First-principles data

| formula | symmetry | system | experiment | theory | volume per atom [Å3/atom] |
|---|---|---|---|---|---|
| PtCuAl | Ama2 | - | - | GGA-PBEsol | 13.4 |
| MnPO4 | C2/c | - | - | r2SCAN+U | 13.5 |
| CdHgZn2Te2Se2 | P1 | - | - | HSE | 28.9 |
| CsMgAgS2 | Cmme | -1.5% biaxial strain in the (010) plane | - | r2SCAN+D3(BJ)-ATM+SOC | 26.5 |
| NiSO4 | Cmcm | - | volume = 10.68 Å³/atom (diffraction) | r2SCAN+U | 10.7 |
| ZrPd6Cu | P4/mmm | - | - | r²SCAN | 15.1 |
| BaSr2Si3O9 | R3m | - | - | rigid-ion Morse (force field) | 11.7 |
| AgAl5 | P-3m1 | - | - | r²SCAN | 16.1 |
| Ga5PN3Sb | R3m | - | - | HSE12s | 16.2 |
| Sr4CaAu2O8 | I4/mmm | - | - | r²SCAN | 14.6 |
| ZrCo2P2 | P-3m1 | - | - | HSE | 13.6 |
| ZnAl3As3S | Pmn21 | - | - | HSEsol | 21.7 |